CaFe2(SeO3)4 in P1; r2SCAN+U; hull distance 4 meV per atom; density 4.21 g cm⁻³
C12H28Cl2CuN4O2 in P-1; r2SCAN+rVV10; n-type DOS effective mass 13 m_e; effective density of states in the conduction band at 300 K 1.1e+21 cm⁻³; energy of the next same-spin conduction band above the lowest conduction band 3.61 eV; hole effective mass mp* 2.3 m_e; mh* (DOS) 4.3 m_e; NV (300 K) 2.2e+20 cm⁻³
As2Te2Se in C2/m; r2SCAN+D4; ΔEf -0.05 eV/atom
RbMgAsCl6 in P312; r2SCAN+rVV10 shifted to the HSE06 gap; lowest photon energy with direct absorption coefficient α_dir ≥ 1 μm⁻¹ 4.54 eV; calculated offset of the absorption onset above the band gap 0.02 eV; lowest photon energy with direct absorption coefficient α_dir ≥ 10 μm⁻¹ 4.57 eV; direct absorption coefficient at 589 nm 0.00 per μm; maximum theoretical PV efficiency for a 0.5-micrometer-thick absorber (direct absorption only) 0.0 %
CuPtS4 in C2/c; r2SCAN+rVV10; ΔEf -0.18 eV/atom
CuAsSe(100) slab in Pnma, thickness t = 17.4 Å; PBEsol; work function Φ 4.42 eV
Ti2Pd3Pt3 in P63/mmc; r²SCAN; bare intraband plasma frequency ħω_p 2.57 eV; minimum unscreened plasma energy over polarizations 2.31 eV; energy of the lowest-lying plasmon 10.21 eV; percentage of solar radiation absorbed by an opaque slab 39 %; T_lum (film thickness 10 nm) 9 %; width of the hyperbolic region 0.00 eV
L12 PdCu3 in Pm-3m, +2% uniaxial strain along [001], other dimensions held; PET-OMAD-S (machine-learned potential); E(ε) − E(0) 3.110 meV per atom; applied uniaxial stress (σ > 0 for tension) 4.030 GPa
Cd3Hg2ZnTe6 in P3m1, +0.8% equibiaxial strain in (0001); PET-OMat-S+D3(BJ) (machine-learned potential); atomic volume 34.1 Å³ per atom
ZnPdP2O7(110) slab in Imma; r²SCAN; specific surface energy 0.88 J m⁻²
V2Si4O11 in P-1; r2SCAN+U; hull distance 89 meV per atom; density 3.30 g cm⁻³
LaZn2PN4 in I-42m; r²SCAN; main Raman peak position 445 cm^-1; integrated intensity of the strongest Raman line as a percentage of the total 27; differential Raman cross section per unit volume of the strongest line 72 ×10⁻⁹ per cm per sr; Raman scattering efficiency integrated over the whole spectrum 270 ×10⁻⁹ per cm per sr; average electronic permittivity εel 6.28
NaAgCd4Ga2Se8 in Pm; r²SCAN; atomic volume 27.4 Å³ per atom
NaAsS2 in P21/c; rev-vdW-DF2; atomic volume 23.1 Å³ per atom [expt.: volume = 23.13 Å³/atom (diffraction)]
Li8PbHg4Sn3Te16 in P-4; r2SCAN+rVV10; density 5.48 g cm⁻³; energy above the lowest-energy combination of other phases 36 meV per atom; cohesive energy (E_coh) 2.71 eV/atom
TiCo6Ga5 in Cmmm; r²SCAN; titanium 3d occupation number per atom 2.9; Ti 3d-band center vs. EF (occupied states) -2.63 eV; cobalt 3d occupation number per atom 8.0; Co 3d-band center vs. EF (occupied states) -2.05 eV; gallium 4s occupation number per atom 1.1; Ga 4s-band center vs. EF (occupied states) -7.77 eV
KNaAgCl3 in P21/m; r2SCAN+rVV10; Ag–Cl nearest-neighbor distance 2.54 Å; Na–Cl nearest-neighbor distance 2.69 Å; K–Cl nearest-neighbor distance 3.05 Å
MoCr2Ge in Ama2; r²SCAN; logarithmic derivative of the magnetic moment with respect to volume 3.81; modulus of hydrostatic compression 139 GPa
Cd3PbS2Te2 in R3m; r2SCAN+rVV10; electron band mass 0.20 m_e
CsMgTiI6 in C2; r2SCAN+U+rVV10; average atomic basin volume of cesium from Bader analysis 40.6 Å3; average atomic basin volume of magnesium from Bader analysis 6.5 Å3; average atomic basin volume of titanium from Bader analysis 11.7 Å3; average atomic basin volume of iodine from Bader analysis 50.5 Å3
AgScO2 in P63/mmc; r²SCAN; energy separation ΔE to the next valence band 0.00 eV
Ti2CAs in P63/mmc; r²SCAN; wavelength of the reflectance dip 500 nm; R_min at the reflectivity dip 42 %
Mo3Ge on Si(111); r2SCAN with HSE06 band edges; Ec − EF at the interface 0.354 eV; EF − Ev at the interface 0.765 eV
Cu3Au-type PaIr3(100) deposited on tetragonal lanthanum oxybromide (001); r2SCAN+rVV10 (remark: this method failed a lab check: work of separation); ideal work of separation 0.929 J m⁻²